Calculated properties

Within r2SCAN+rVV10, against HSE06's band edges, a substitutional lithium impurity at the magnesium site (Li_Mg) in zinc blende magnesium selenide is found to have a dopant acceptor level above the VBM of 1.16 eV and a min(E_T − E_V, E_C − E_T) for the deepest defect level of 1.16 eV.
Within BEEF-vdW, Hg4Zn3Se2Te5 (space group R3m, #160) is found to have a calculated band gap E_g of 0.0 eV.
Electrons in BiAs3S6 (space group P2_1/m, #11) was studied in r2SCAN + SOC (remark: The undoped crystal's own electrons and holes change the coefficient by 10 μV/K or more up to 10¹⁸ per cm³ at 900 K, and the second set's often at heavier doping and lower temperature too. Those values hang on the gap, and on giving electrons and holes the same relaxation time. r2SCAN usually makes a gap too narrow. HSE06 gives these bands a gap of 1.26 eV), where its S at carrier concentration 1e+18 cm⁻³ and T = 900 K equals -403 μV K⁻¹, its S at carrier concentration 1e+19 cm⁻³ and T = 900 K equals -416 μV K⁻¹, its S at carrier concentration 1e+20 cm⁻³ and T = 900 K equals -227 μV K⁻¹ and its S at carrier concentration 1e+21 cm⁻³ and T = 900 K equals -81 μV K⁻¹.
Li2Ba2PuO6 (space group R-3m, #166) was studied in r2SCAN+U, where its volume per atom equals 15 A^3/atom.
Within DFT-r2SCAN, MnNi2Zn2 (space group C2/m) is found to have a single-crystal elastic constant C44 of 80.6 GPa, a single-crystal elastic constant C55 of 51.4 GPa, a single-crystal elastic constant C66 of 102 GPa, a single-crystal elastic constant C15 of 43.0 GPa, a single-crystal elastic constant C25 of -19.2 GPa and a single-crystal elastic constant C35 of -33.4 GPa.
Sc2BiP (space group R-3m, #166) was studied in DFT-r2SCAN, where its average atomic basin volume of scandium from Bader analysis equals 11.6 Å³, its average atomic basin volume of bismuth from Bader analysis equals 37.4 Å³ and its average atomic basin volume of phosphorus from Bader analysis equals 29.6 Å³.
Ca2Au4Zn3Sn (space group P-4m2, #115) was studied in DFT-r2SCAN, where its DOS at the Fermi level equals 0.41 per eV per atom.
LiSb3O8 (space group P2_1/c, #14) was studied in r2SCAN shifted to the HSE06 gap, where its long-wavelength refractive index equals 1.93, its ε_inf equals 3.73, its optical constant n at 589 nm equals 1.97, its double refraction at long wavelengths equals 0.082, its double refraction for 589 nm light equals 0.080 and its ν_d equals 31.
Within DFT-r2SCAN, Fe3Ni2 (space group I4/mmm) (remark: the magnetic order is undecided) is found to have a largest atomic magnetic moment of 2.95 μ_B, a magnetization of 2.00 T, a magnitude of the spin polarisation P at the Fermi energy of 71 % and an energy advantage of parallel spin alignment over the best alternative arrangement of 2 meV per magnetic atom. Measurements on Fe0.6Ni0.4 (alloy, Fm-3m) find an ordered moment of 2.44 μB (polycrystal, for Fe, 298 K, disordered, neutron scattering). Measurements on Fe0.6Ni0.4 (alloy, L1_0, P4/mmm) find a saturation magnetisation of 1.847 T (film).
Within DFT-r2SCAN, TiPt2Al4 (space group R-3m) is found to have a density of states at the Fermi energy including spin-orbit interaction of 0.45 per eV per atom and a cohesive energy per atom with spin-orbit coupling (SOC) of 5.12 eV per atom.
Within DFT-r2SCAN, Mg3WN3 (space group Cmcm, #63) is found to have a single-crystal elastic constant C11 of 292 GPa, a single-crystal elastic constant C12 of 110 GPa, a single-crystal elastic constant C13 of 111 GPa, a single-crystal elastic constant C22 of 288 GPa, a single-crystal elastic constant C23 of 62.6 GPa and a single-crystal elastic constant C33 of 205 GPa.
Within DFT-PBEsol, Hf6AlGaN (space group P3m1) is found to have a calculated band gap E_g of 0.0 eV.
Within vdW-DF3-opt2, TaCl3 (tantalum trichloride) (space group C2/m, #12) is found to have a formation energy of -1.4 eV per atom. When TaCl3 (phase not stated) is measured, the formation enthalpy is -130.5 kcal/mol (298 K).
NiPd4Pt3 (space group I4/mmm, #139) was studied in DFT-r2SCAN, where its calculated band gap with SOC equals 0.00 eV.
Ca2CuO3 (space group Immm) (-1% uniaxial strain along [100]) was studied in DFT-PBEsol (remark: without LO-TO splitting), where its highest-frequency Γ mode without LO–TO splitting equals 652 cm⁻¹. In experiments on unstrained Ca2CuO3 (Immm), the highest zone-centre phonon is 670 cm⁻¹ (powder, FTIR transmission).
MnZn5 (space group Amm2, #38) was studied in DFT-r2SCAN, where its Mn 3d PDOS at E_F (states/eV/Mn atom) equals 0.89 and its Zn 3d PDOS at E_F (states/eV/Zn atom) equals 0.010.